When the Ba-Au-Cu compound Ba2AuCu in #225 is calculated with HSE, the lowest ω_opt(Γ) (< 0 if imaginary) is 47.14 cm-1.
When the V-Al compound V3Al in #123 (-1.6% biaxial strain parallel to (100)) is calculated with MACE-MPA-0 (machine-learned potential), the lowest ω_opt(Γ) (< 0 if imaginary) is 143.9 cm-1.
We ran vdW-DF-C09 on the lanthanum copper indium oxide LaCu2InO4 in #164 and found that its lowest ω_opt(Γ) (< 0 if imaginary) is 32.65 cm-1.
We ran HSE on Rh2O3(II)-type In2O3 ((010) in-plane biaxial strain of +3%, no out-of-plane cell relaxation) and found that its lowest ω_opt(Γ) (< 0 if imaginary) is 93.66 cm-1.
We ran GGA-PBEsol on Ti6IrPd in I4/mmm and found that its lowest ω_opt(Γ) (< 0 if imaginary) is 104.4 cm-1, its ρ_ph(300 K) in the ab plane is 59.23 uOhm cm, its phonon-limited resistivity along the c axis at 300 K is 101.9 uOhm cm, its electron-phonon mass enhancement parameter λ is 0.778 and its electron mean free path at 300 K is 1.927 nm.
We ran GFN1-xTB (tight binding) on RuO2 in P42/mnm and found that its lowest ω_opt(Γ) (< 0 if imaginary) is 156.0 cm-1.
We ran r²SCAN on the W-Pt-Rh compound WPtRh in #129 (at the lattice parameters of WPtCu) and found that its lowest ω_opt(Γ) (< 0 if imaginary) is 53.03 cm-1.
We ran MACE-MPA-0 (machine-learned potential) on RbGaO2 in I-42d and found that its lowest ω_opt(Γ) (< 0 if imaginary) is 70.01 cm-1.
When VS2 in P42/mnm is calculated with r²SCAN, the lowest ω_opt(Γ) (< 0 if imaginary) is 52.06 cm-1.
We ran r²SCAN on CGaMo2 MAX phase in #194 (+2% biaxial strain parallel to (0001)) and found that its lowest ω_opt(Γ) (< 0 if imaginary) is 83.94 cm-1.
When S3Se2TeZn6 in #156 is calculated with SevenNet-l3i5+D3(BJ) (machine-learned potential), the lowest ω_opt(Γ) (< 0 if imaginary) is 22.40 cm-1.
When monoclinic Ga2Se3 (+0.8% biaxial strain parallel to (001)) is calculated with r²SCAN, the lowest ω_opt(Γ) (< 0 if imaginary) is 55.40 cm-1, the average high-frequency dielectric constant is 6.889 and the directionally averaged long-wavelength refractive index is 2.625. As measured, unstrained Ga2Se3 (F-43m) has a refractive index of 2.7 (Wemple-DiDomenico fit to the index from reflectance below the gap). As measured, unstrained Ga2Se3 (phase not stated) has an electronic permittivity of 8.9.
When the strontium lanthanum niobium oxide Sr2LaNbO6 in #12 is calculated with r²SCAN, the lowest ω_opt(Γ) (< 0 if imaginary) is 27.18 cm-1, the average high-frequency dielectric constant is 4.292 and the directionally averaged long-wavelength refractive index is 2.072.
We ran r²SCAN on the tungsten aluminum oxide WAlO4 in #65 (-4.5% [001] uniaxial strain) and found that its lowest ω_opt(Γ) (< 0 if imaginary) is 148.8 cm-1.
When the indium selenide InSe in #12 is calculated with HSE06+D3, the lowest ω_opt(Γ) (< 0 if imaginary) is 66.46 cm-1.
When FrNS3 in #160 is calculated with PET-MAD-S 1.6 (machine-learned potential), the lowest ω_opt(Γ) (< 0 if imaginary) is 72.97 cm-1.
When the La-Ca-Au-Ag compound LaCaAuAg in #216 is calculated with HISS, the lowest ω_opt(Γ) (< 0 if imaginary) is 46.36 cm-1.
When GeHfSe4 in #88 (+1.2% [100] uniaxial strain) is calculated with SevenNet-0 (machine-learned potential), the lowest ω_opt(Γ) (< 0 if imaginary) is 57.30 cm-1.
We ran EAM (force field) on the Pt-Cu compound PtCu8 in #139 and found that its lowest ω_opt(Γ) (< 0 if imaginary) is 114.2 cm-1.
We ran GGA-PBEsol on orthorhombic Cu2GeSe3 and found that its lowest ω_opt(Γ) (< 0 if imaginary) is 51.68 cm-1, its average κ_L at 300 K is 6.518 W/m·K and its lattice thermal conductivity (κ_xx + κ_yy + κ_zz)/3 at 300 K with one isotope per element is 6.615 W/m·K. Experiment gives it a thermal conductivity of 2.4 W/(m K) (polycrystal, 298 K).
We ran GGA-PBEsol on the hafnium gallium nitride Hf2GaN in #194 (+1.5% [1-100] uniaxial strain) and found that its lowest ω_opt(Γ) (< 0 if imaginary) is 57.51 cm-1.
When GeSbZr in #129 (+2% [001] uniaxial strain) is calculated with HSE, the lowest ω_opt(Γ) (< 0 if imaginary) is 98.31 cm-1.
We ran GGA-PBEsol on the Ir-In-Al compound Ir3In2Al in #123 (+1.2% biaxial strain parallel to (001)) and found that its lowest ω_opt(Γ) (< 0 if imaginary) is 62.99 cm-1.
When the Mg-Ta-Rh compound MgTaRh2 in #123 is calculated with PBEsol+SOC (remark: doubtful: it relaxed to a cell whose proportions differ from the given one's by over 8%), the lowest ω_opt(Γ) (< 0 if imaginary) is 126.8 cm-1.